Task: estimate the r2SCAN+U result for Na2FeO3 (space group Fddd, #70).
Answer: mass density 3.88 g cm⁻³

Q: What does PBE+D4 give for zinc blende beryllium telluride?
A: The hole effective mass m_h* harmonically averaged over directions is 0.278 mₑ.

Task: estimate the DFT-PBE result for RbLi2BaH5 (space group P4/mmm, #123).
Answer: mass density 2.93 g cm⁻³, decomposition energy (negative if stable) 40 meV/atom and cohesive energy 2.29 eV/atom

Q: What does r2SCAN+U give for Na2AlCrO4 (space group P2/m, #10)?
A: The maximum local magnetic moment is 2.44 μ_B, the J_s is 0.00 T and the energetic preference for ferromagnetism over the lowest-lying alternative ordering is -20 meV per magnetic atom.

Task: estimate the DFT (r2SCAN) result for LaCo4B4 (space group P42/n, #86).
Answer: mass density 7.33 g cm⁻³ and cohesive energy 5.65 eV/atom

Q: What does DFT (r2SCAN) give for CaF2-type nickel disilicide (at a pressure of 5 GPa)?
A: The calculated electronic band gap is 0.0 eV.

Q: What does DFT (r2SCAN) give for ZrTcGa (space group Imma, #74)?
A: The cell volume per atom is 17 Å3/atom.

Q: What does PET-OMat-S (machine-learned potential) give for PdNiSi4 (space group R-3m, #166)?
A: The frequency of the lowest Γ-point optical mode (negative values denote imaginary frequencies) is 60.22 cm^-1.

Task: estimate the DFT (r2SCAN) result for lithium indium diselenide (LiInSe2) (space group R-3m, #166).
Answer: calculated minimum direct band gap 1.52 eV
Experiment gives LiInSe2 (Pna21) a band gap of 2.85 eV.

Q: What does hybrid DFT (HSE06) give for NaNbS2 (space group P63/mmc, #194)?
A: The calculated minimum direct band gap is 1.77 eV.

Task: estimate the DFT (r2SCAN) result for NaGa2 (space group Imma, #74).
Answer: cell volume per atom 20 Å3/atom

Task: estimate the DFT (r2SCAN) result for BiHgScS4 (space group C2/m, #12).
Answer: formation energy per atom -1.0 eV/atom

Task: estimate the r2SCAN+rVV10 result for La2H5 (space group P4/mmm, #123).
Answer: net spin moment 0.0 Bohr magnetons per atom

Task: estimate the GW (G0W0@r2SCAN) result for In2HfCl6 (space group Fm-3m, #225) (start: r²SCAN).
Answer: calculated electronic band gap 5.5 eV

Task: estimate the DFT (r2SCAN) result for PbSnS2 (space group P21/m, #11).
Answer: cell volume per atom 26 Å3/atom

Q: What does DFT (r2SCAN) give for Ti2CP (space group P63/mmc, #194)?
A: The lowest principal value of ρ_e-ph at 300 K from the r2SCAN functional is 26.63 μΩ cm.

Q: What does HSE06@PBE give for a (11-20)-oriented surface of K4ZnP2 (space group R-3m, #166) (slab thickness = 13.9 Å)?
A: The calculated electronic band gap is 1.1 eV.

Q: What does DFT (r2SCAN) give for Nb6RuPd (space group Pm-3, #200) (wavelength: 633, thickness: 10)?
A: The chroma C* is 2, the planar-surface α_s is 31 %, the daylight transmittance at a film thickness of 10 nm is 11 %, the width of the energy window where the principal components of Re ε differ in sign is 0.00 eV, the polarization-dependent reflectance difference (633 nm) is 0 points and the average 400–700 nm optical absorption per particle volume for a small spherical nanoparticle in water is 9.2 μm² per μm³.

Task: estimate the DFT (r2SCAN) result for SrTiTa2S6 (space group P-31m).
Answer: width of the energy window where the principal components of Re ε differ in sign 0.75 eV, chroma C* 23, L* 63, red–green coordinate a* 1, b* color value (+ yellow, − blue) 23 and lowest plasma energy E_p over electric-field directions 1.09 eV

Task: estimate the PBEsol+DMFT at 600 K result for Ca3MnO4 (space group P2/c, #13) (double counting: following, kelvin: 600).
Answer: proportion of states on the magnetic ions at the poorer edge of the DMFT band gap, defined as 0 if the gap is absent or set by a broad band 19 % and mean long-time local moment on manganese in dynamical mean-field theory 4.9 μ_B

Task: estimate the DFT-PBE result for Ti5CuSn3 (space group P63/mcm, #193).
Answer: mass density 6.74 g cm⁻³, decomposition energy (negative if stable) -34 meV/atom, cohesive energy 4.73 eV/atom and N(E_F) 1.06 per eV per atom

Task: estimate the PET-OMAD-S+D3(BJ) (machine-learned potential) result for 6H-SiC (space group P63mc) (+2.4% biaxial strain in the (11-20) plane).
Answer: cell volume per atom 11 Å3/atom
In experiments on unstrained SiC (6-layer polytype, P63mc), the volume is 10.36 Å³/atom (diffraction).

Task: estimate the DFT (r2SCAN) result for NaRuAsO6 (space group C2, #5).
Answer: mass density 4.43 g cm⁻³, decomposition energy (negative if stable) 68 meV/atom and cohesive energy 4.27 eV/atom

Task: estimate the r2SCAN+rVV10 result for Rb6MoN4 (space group P63mc, #186).
Answer: cell volume per atom 23 Å3/atom

Task: estimate the DFT (r2SCAN) result for a (11-20)-oriented surface of CaZnO2 (space group R-3m, #166) (slab thickness = 4.8 Å).
Answer: surface ionization energy 4.0 eV

Q: What does DFT-PBEsol give for MgCu2 (space group P6/mmm, #191) (using the LaCu2 cell parameters)?
A: The orientation-averaged ρλ product is 9.548 10⁻¹⁶ Ω m², the basal-plane ρλ is 8.352 10⁻¹⁶ Ω m², the ρλ along the c-axis is 13.38 10⁻¹⁶ Ω m², the ν_H is 0.247, the polycrystalline longitudinal sound velocity is 2.411 km s⁻¹ and the v_t (polycrystal) is 1.397 km s⁻¹.

Q: What does DFT-PBEsol give for potassium lanthanum sulfide (KLaS2) (space group R-3m, #166)?
A: The lattice parameter a is 4.242 angstrom, the c is 21.70 angstrom, the mass density is 3.567 g cm⁻³ and the average nearest-neighbour interatomic distance is 2.966 angstrom.
In the lab, it shows a = 4.265 Å (X-ray diffraction).

Q: What does SevenNet-0 (machine-learned potential) give for HfTi2Nb2N5 (space group R3m, #160) (uniaxial strain ε = -1% along [11-20])?
A: The strain energy is 0.594 meV/atom and the longitudinal stress in uniaxial tension (+) or compression (−) is -1.781 GPa.

Q: What does DFT-PBE give for SnGeSi4O12 (space group C2, #5) (remark: doubtful)?
A: The hole effective mass m_h* harmonically averaged over directions is 3.186 mₑ.

Task: estimate the PET-OMat, anharmonic (SCPH), on a structure that the potential relaxed and DFT didn't result for La2MgZrO6 (space group P21/c, #14) (temperature: 300).
Answer: lowest static phonon frequency in the supercell at 300 K (SCPH, machine-learned potential) 53 cm^-1, lowest cell-doubling ω_static (SCPH, 300 K, MLIP) 62 cm^-1, static frequency of the lowest Γ-point optical phonon, if polar, at 300 K from SCPH with a machine-learned potential 82 cm^-1, degree of anharmonicity at 300 K with zero-point vibrations included (SCPH, ML potential) 0.23, vibrational free energy at 300 K from SCPH with a machine-learned potential 22.8 meV/atom and dynamical stabilization temperature (SCPH, machine-learned potential) 0.0 K

Q: What does DFT (r2SCAN) give for Ti3SnH (space group P63/mmc)?
A: The formation energy per atom is -0.4 eV/atom.

Q: What does DFT-PBE give for magnesium cyanamide (MgCN2) (space group R-3m, #166)?
A: The hole effective mass m_h* harmonically averaged over directions is 1.229 mₑ.